First-principles data

Formula	Space group	System	measured	Method	Remark	Result
monoclinic AgSc(SO₄)₂	C2/m	-	-	r²SCAN	-	E_form -1.86 eV per atom
orthorhombic Cd₂ZrO₄	Pbam	on the lattice of Ca2ZrO4	-	PBEsol	-	lowest optical phonon frequency at Γ (imaginary shown as negative) 61.23 1/cm; mean electronic dielectric constant ε∞ 5.531; direction-averaged n(0) 2.352
monoclinic CaZnAl	C2/m	-	-	PET-MAD-S 1.6 (machine-learned potential)	-	cell volume per atom 21.4 Å^3/atom
tetragonal TiIr₄Al₅	P4/mmm	-	-	r²SCAN	-	total magnetic moment per atom 0.00 μB/atom
monoclinic Na₂VOF₄	C2/c	-	-	r²SCAN+U	-	bulk-to-shear modulus ratio 2.37; longitudinal sound velocity 4.83 km/s; shear wave velocity 2.51 km/s; mean acoustic wave velocity 2.81 km/s; Debye temperature TD 356 K; amorphous limit of the lattice thermal conductivity 1.0 W/m-K
NiW2S6	P-3m1	-	-	r²SCAN+rVV10	-	density 6.41 g/cc; decomposition energy (negative if stable) 53 meV per atom; crystal binding energy relative to isolated atoms 5.17 eV per atom
B20 RuGe	-	-1% uniaxial strain along [111]	-	r²SCAN	-	lowest optical phonon frequency at Γ (imaginary shown as negative) 117.5 1/cm
orthorhombic Rb₅H₄Cl	Immm	-	-	r²SCAN+rVV10	-	Bader volume averaged over Rb sites 31.8 Å³; Bader volume averaged over H sites 22.6 Å³; Bader volume averaged over Cl sites 37.4 Å³
VCoAs	Pnma	at 300 K	-	r²SCAN	-	median MFP of heat-carrying phonons 37 nm; v_median of heat-carrying phonons 3.2 km/s; median relaxation time of heat-carrying phonons 11 ps
tetragonal Ge₃As₄	I4̄2m	(100) facet	-	r²SCAN	-	WF 4.91 eV
orthorhombic TiTaB₃	Cmcm	-	-	r²SCAN	-	B0 279 GPa
tetragonal In₂S₃(001) on cubic MgS(100)	-	-	-	r²SCAN+rVV10 with HSE06 band edges	-	valence band offset of In₂S₃ with respect to MgS -0.19 eV; conduction band offset of In₂S₃ with respect to MgS -2.09 eV
monoclinic La₃SbO₃	C2/m	-	-	r²SCAN + SOC	The undoped crystal's own electrons and holes change the coefficient by 10 μV/K or more up to 10¹⁸ per cm³ at 900 K, and the second set's often at heavier doping and lower temperature too. Those values hang on the gap, and on giving electrons and holes the same relaxation time. r2SCAN usually makes a gap too narrow. HSE06 gives these bands a gap of 1.26 eV	S (undoped, τ ∝ 1/DOS, 600 K) 718 μV/K; S (undoped, τ ∝ 1/DOS, 900 K) 577 μV/K
CaRuO4	I41/amd	-	-	SevenNet-l3i5 (machine-learned potential)	-	E_form -1.59 eV per atom
monoclinic HfNbCoSi₂	C2/m	-	-	r²SCAN	-	intraband plasma frequency 2.11 eV; √⟨v_F²⟩ 2.31 ×10⁵ m/s; bulk resistivity × electron mean free path 27.9 ×10⁻¹⁶ Ω m²; plasma frequency along the direction where it is lowest 2.01 eV; largest intraband plasma frequency 2.25 eV; ρ × λ (best axis) 24.8 ×10⁻¹⁶ Ω m²
tetragonal Ce₂IrIn₈	P4/mmm	-	bulk modulus = 69.4 GPa (tetragonal Ho2CoGa8 type, powder, 295 K, high-pressure x-ray diffraction)	r²SCAN	-	modulus of elasticity in shear 42.6 GPa; tensile modulus 106 GPa; Poisson's ratio 0.24; density 8.56 g/cc; bulk modulus (K) 68.7 GPa; universal elastic anisotropy (AU) 0.04
tetragonal Sr₂Pt₄AgIn₃	P4̄m2	-	-	r²SCAN	-	computed Eg 0.00 eV
tetragonal Pd₇SbP₂	I4/mmm	-	-	r²SCAN	-	density of states at the Fermi level 0.48 per eV per atom
beta-Gd₂B₄O₉	-	-	-	HSE06	-	high-frequency dielectric constant 3.36; index of refraction (n) 1.83; linear birefringence 0.040; electronic zero-frequency reflectivity R(0) 0.086; αe 14.9 Å³ per formula unit
Na2HfWO6	R-3	-	-	r²SCAN	-	r²SCAN energy gap without spin-orbit interaction 2.91 eV
tetragonal La₂Ni₄ZnAs₃	P4̄m2	-	-	r²SCAN	-	main component Vzz of the EFG tensor at La -2.94 ×10²¹ V/m²; EFG asymmetry parameter η at the La site 0.88; La quadrupolar coupling constant CQ (absolute value) 14.6 MHz; position of the highest-frequency peak in the lanthanum NQR spectrum 2.87 MHz; main component Vzz of the EFG tensor at Zn -0.88 ×10²¹ V/m²; EFG asymmetry parameter η at the Zn site 0.00
cubic Sr₂TaWO₆	Fm3̄m	-	-	r²SCAN+U	-	cell volume per atom 13.3 Å^3/atom
cubic U₄CoGa₁₂	Im3̄m	-	-	r²SCAN	-	modulus of elasticity in shear 74.6 GPa; tensile modulus 179 GPa; Poisson's ratio 0.20; density 9.81 g/cc; bulk modulus (K) 98.5 GPa; universal elastic anisotropy (AU) 0.05
rhombohedral BaCuZn₂	R3̄m	(112̄0) facet, 4.3 Å film	-	r²SCAN+SOC	-	computed Eg 0.00 eV